Simulation summary

CaCdAg4S4 [C2/m]
functional: AM05
volume: 19.7 Å^3/atom

CuPtAsO6 [P-31c]
functional: HSE06 hybrid DFT
theoretical spin-resolved band gap (one channel): 4.21 eV

C8H24AsInSi2 [P-1]
functional: r2SCAN+rVV10
ΔE(VB1–VB2): 0.25 eV

Ho2SiAt2 [R-3m]
functional: r2SCAN+rVV10
remark: 4f levels left out
theoretical bandgap energy: 0.17 eV

Sc5Nb [Cmmm]
functional: r2SCAN meta-GGA
volume: 23.3 Å^3/atom

Ti2Co3 [I4/mmm]
functional: r2SCAN meta-GGA
remark: metallic, and in good metals electrons carry most of the heat
K/G: 1.77
longitudinal sound velocity: 6.35 km s⁻¹
transverse speed of sound: 3.60 km s⁻¹
average acoustic velocity: 4.01 km s⁻¹
θ_Debye: 509 K
minimal lattice thermal conductivity (k_min): 1.4 W m⁻¹ K⁻¹

KMg4SbBi2 [P4/mmm]
functional: DFT (PBEsol)
volume: 30.7 Å^3/atom

manganese phosphorus trisulfide (MnPS3) [P21/c]
functional: r2SCAN meta-GGA
volume: 20.9 Å^3/atom

Ag4Zn3 [P6/mmm]
functional: r2SCAN meta-GGA
resistivity × MFP, worst axis: 10.0 ×10⁻¹⁶ Ω m²

Ba5Pd6 [Cmmm]
functional: r2SCAN meta-GGA
reflectance dip wavelength: 490 nm
reflectance at the dip minimum: 39 %

Sr2GaSbSe5 [Cmc21], at 600 K
functional: r2SCAN+rVV10
median mean free path of heat-carrying phonons: 5.5 nm
v_median of heat-carrying phonons: 1.7 km s⁻¹
median relaxation time of heat-carrying phonons: 2.9 ps

α-tin monoselenide [Pnma]
functional: Boltzmann equation in r2SCAN+rVV10
wave-like tunneling fraction of the lattice thermal conductivity at 300 K from the Boltzmann transport equation with r2SCAN: 4.09 %
r2SCAN+rVV10 anisotropy ratio (max/min) of the lattice thermal conductivity at 300 K: 3.1
r2SCAN BTE phonon thermal conductivity κph in the direction of poorest heat conduction at 300 K: 0.94 W m⁻¹ K⁻¹
r2SCAN+vdW average phonon linewidth-to-frequency ratio at 300 K: 1.8 %
directionally averaged lattice thermal conductivity κL at 300 K from the r2SCAN phonon BTE: 1.75 W m⁻¹ K⁻¹
experimental value: thermal conductivity = 1 W/(m K) (polycrystal, 95% dense, 295 K, laser flash)

Ta2NbMoB4 [Amm2], (102) surface, ending in Ta over 2 B and Mo
functional: r2SCAN meta-GGA
work function φ: 4.42 eV

Sc2MgZnGa2 [P-6m2]
functional: r2SCAN meta-GGA
volume: 18.4 Å^3/atom

SrAg10Zn2 [Fmmm]
functional: r2SCAN meta-GGA
C11: 133 GPa
C12: 62.7 GPa
C13: 59.0 GPa
C22: 116 GPa
C23: 78.9 GPa
C33: 105 GPa

CoNiZn2 [I4/mmm]
functional: r2SCAN meta-GGA
occupation n_3d per Co atom: 7.9
DOS-weighted average of E − EF over occupied Co 3d states: -2.62 eV
occupation n_3d per Ni atom: 9.1
DOS-weighted average of E − EF over occupied Ni 3d states: -1.85 eV
occupation n_3d per Zn atom: 10
DOS-weighted average of E − EF over occupied Zn 3d states: -7.59 eV

Na4Sc3InS8 [R-3m]
functional: r2SCAN meta-GGA
electron eff. mass (ab plane): 0.28 m_e
c-axis electron effective mass: 2.1 m_e

SrRu2IrGa4 [R-3m]
functional: r2SCAN meta-GGA
colour parameter L*: 73
CIELAB a*: -2
yellowness (b*): 2
CIE 1976 a,b chroma: 3

AgTlGeF6 [F-43m]
functional: PET-MAD-S 1.6 (machine-learned potential)
speed of sound (longitudinal, polycrystalline): 3.400 km s⁻¹
shear sound speed (polycrystalline): 1.381 km s⁻¹
θD^el: 181.7 K

non-crystalline AlHfSiON (29.7 at.% Al, 6.6 at.% Hf, 2.7 at.% Si, 56 at.% O and 4.9 at.% N)
functional: r2SCAN+rVV10
remark: a learned potential made the glass; this method failed its lab check; its conductivities tend to be low
thermal conductivity at 100 K from Allen-Feldman theory: 0.420 W m⁻¹ K⁻¹
thermal conductivity at 150 K from Allen-Feldman theory: 0.666 W m⁻¹ K⁻¹
thermal conductivity at 200 K from Allen-Feldman theory: 0.862 W m⁻¹ K⁻¹
thermal conductivity at 250 K from Allen-Feldman theory: 1.01 W m⁻¹ K⁻¹
thermal conductivity at 400 K from Allen-Feldman theory: 1.26 W m⁻¹ K⁻¹
thermal conductivity at 500 K from Allen-Feldman theory: 1.34 W m⁻¹ K⁻¹

GaAl3N4 [R3m]
functional: HSE06 hybrid DFT
magnetic moment: 0.00 μB/atom

neodymium dioxymonocyanamide (Nd2O2(CN2)) [P-3m1]
functional: r2SCAN shifted to the HSE06 gap
long-wavelength index of refraction: 1.97
ε∞: 3.87
n(589 nm): 2.01
optical anisotropy Δn in the long-wavelength limit: 0.297
birefringence (λ = 589 nm): 0.325
Abbe coefficient: 34

lead bromochloride (PbBrCl) [R-3m]
functional: r2SCAN+rVV10
average atomic basin volume of lead from Bader analysis: 25.1 Å^3
average atomic basin volume of bromine from Bader analysis: 39.1 Å^3
average atomic basin volume of chlorine from Bader analysis: 33.1 Å^3

LiAc3Ti2O9 [P-3m1]
functional: r2SCAN meta-GGA
occupation n_6d per Ac atom: 1.0
Ac 6d-band center vs. VBM (occupied states): -2.58 eV
occupation n_5f per Ac atom: 0.4
Ac 5f-band center vs. VBM (occupied states): -2.00 eV
occupation n_3d per Ti atom: 1.9
Ti 3d-band center vs. VBM (occupied states): -3.02 eV

NiCuAg2 [C2/m]
functional: HSE06 hybrid DFT
remark: doubtful: the cell isn't fully relaxed
magnetic moment: 0.24 μB/atom

1T-ZrSe2 [P-3m1], at 600 K
functional: r2SCAN+rVV10
median mean free path of heat-carrying phonons: 25 nm
v_median of heat-carrying phonons: 2.7 km s⁻¹
median relaxation time of heat-carrying phonons: 8.1 ps

Nb3C2 [P-3m1]
functional: r2SCAN meta-GGA
c-axis resistivity scaling figure of merit (ρ0λ): 18.58 10⁻¹⁶ Ω m²

Y3PtNi2 [P4/mmm]
functional: r2SCAN meta-GGA
theoretical bandgap energy: 0.00 eV

CsGdZnTe3 [Cmcm]
functional: DFT (PBEsol)
lattice constant a: 4.368 Å
lattice constant b: 16.773 Å
length of lattice vector c: 11.581 Å
experimental value: a = 4.416, b = 16.715, c = 11.699 Å (153 K, X-ray diffraction, on the paper's own axes)

L12 ZrAl3 [Pm-3m]
functional: SevenNet-l3i5 (machine-learned potential)
volume: 17.3 Å^3/atom
experimental value: ZrAl3 (I4/mmm): volume = 17.34 Å³/atom (diffraction)

Ta4VMo3 [Pmmm]
functional: r2SCAN meta-GGA
C11: 350 GPa
C12: 148 GPa
C13: 143 GPa
C22: 308 GPa
C23: 179 GPa
C33: 312 GPa

Pd(BF4)F [C2/c]
functional: r2SCAN+rVV10
me* (DOS): 24 m_e
effective conduction band density of states (300 K): 3e+21 cm⁻³
energy offset of the second conduction band from the first: 0.37 eV
hole mass: 21 m_e
m*_DOS,h: 27 m_e
effective density of states for holes at T = 300 K: 3.5e+21 cm⁻³